Computed values

Crystal & Symmetry & Method & Incompressibility [GPa] & experimental value \\
\hline
NbSnBaNaO₆ & F4̄3m, No. 216 & MACE-MPA-0 (machine-learned potential) & 146 & - \\
Au2AgSi & R-3m & DFT-PBEsol & 129 & - \\
GaC₄N₂H₄Cl₃ & C2/c, No. 15 & r2SCAN+rVV10 & 16 & - \\
Zn₅Cu₂Hf & Immm, No. 71 & DFT-r2SCAN & 118 & - \\
RuSe₂ (ruthenium diselenide) & Pnnm, No. 58 & DFT-r2SCAN & 141 & - \\
AuPd₅Y₂ & I4/mmm, No. 139 & DFT-r2SCAN & 138 & - \\
orthoferrite SmFeO₃ & - & r2SCAN+U & 190 & bulk modulus = 183 GPa (orthorhombic perovskite, powder, synchrotron XRD in diamond anvil cell) \\
FeTiAs & P6̄2m, No. 189 & DFT-r2SCAN & 154 & - \\
Co7Ge & Fm-3m & DFT-r2SCAN & 189 & - \\
AlMg₃Ba & P2₁/m, No. 11 & DFT-r2SCAN & 28 & - \\
GaTe (gallium telluride) & R3m, No. 160 & r2SCAN+rVV10 & 26 & GaTe (C2/m): bulk modulus = 36.1 GPa (high-pressure diffraction) \\
CrB-type YGe & Cmcm & DFT-r2SCAN & 85 & - \\
WIr5Al4 & P4/mmm & DFT-PBEsol & 266 & - \\
Ti2Ni2Ir2ZnAl & P-4m2 & DFT-r2SCAN & 210 & - \\
cubic perovskite YAlO3 & Pm-3m & SevenNet-l3i5 (machine-learned potential) & 199 & YAlO3 (Pnma): bulk modulus = 192 GPa (isothermal equation of state from diffraction to 8.8 GPa) \\
MoSi₂C₃ & P3m1, No. 156 & PET-OMat-S (machine-learned potential) & 205 & - \\
Au2HfTe3 & C2/m & r2SCAN+rVV10 & 50 & - \\
WO3 & P63cm & DFT-r2SCAN & 124 & WO3 (P21/c): bulk modulus = 27 GPa \\
ScMg2Al & Pmmm & DFT-r2SCAN & 59 & - \\
K3AuGe4 & Pmmn & DFT-r2SCAN & 22 & - \\
AlNbTiC & P6̄m2, No. 187 & DFT-r2SCAN & 169 & AlNbTiC (alloy, P63/mmc): bulk modulus = 183 GPa (synchrotron XRD in diamond anvil cell) \\
Ga₆La₄O₁₅ & Ima2, No. 46 & DFT-r2SCAN & 130 & - \\
MnMg₂N₃ & Cmc2₁, No. 36 & DFT-r2SCAN & 113 & - \\
Ti6GaSb2 & P-62m & DFT-r2SCAN & 121 & - \\
CdBaSe₂ & P6₃/mmc, No. 194 & MACE-MPA-0 (machine-learned potential) & 44 & - \\
Zn₉Ti₂La & R3̄m, No. 166 & DFT-r2SCAN & 97 & - \\
Ir₄MnLa₂As₃ & P4̄m2, No. 115 & DFT-r2SCAN & 162 & - \\
MnRhSe2 & Pmm2 & r2SCAN+rVV10 & 34 & - \\
CaBi2F12 & P-1 & r2SCAN+rVV10 & 20 & - \\
Y2Au4ZnSi3 & P-4m2 & DFT-r2SCAN & 124 & - \\
NaCl-type barium selenide & - & r2SCAN+D3 & 40 & bulk modulus = 39.6 GPa (298 K, isothermal) \\
InRhMg₆ & R3̄m, No. 166 & DFT-r2SCAN & 58 & - \\